First-principles data

BiSn (No. 119) by r2SCAN+rVV10 → calculated band gap with SOC 0.00 eV
Cd2BiAg3O6 (No. 12) by DFT-r2SCAN → calculated band gap with SOC 0.00 eV
IrFe3 (No. 166) by DFT-r2SCAN → calculated band gap with SOC 0.00 eV
W16Ta16O87Te (No. 160) by DFT-HSE06 → calculated band gap with SOC 2.02 eV
IrRuHf2 (No. 123) by DFT-r2SCAN → calculated band gap with SOC 0.00 eV
Mg0.5Zn0.5SiN2 (No. 33), random alloy by DFT-HSE06 → calculated band gap with SOC 5.13 eV, calculated minimum direct energy gap 5.58 eV, calculated band gap bowing parameter 0.26 eV
ZnMgO (Zn content 75%) (No. 186), random alloy by DFT-HSE06 → calculated band gap with SOC 3.08 eV, calculated band gap bowing parameter 0.46 eV; vs measured: Zn0.75Mg0.25O (alloy, wurtzite, P63mc): band gap 3.8 eV (film, 300 K, optical absorption)
NbScSb (No. 139) by DFT-r2SCAN → calculated band gap with SOC 0.00 eV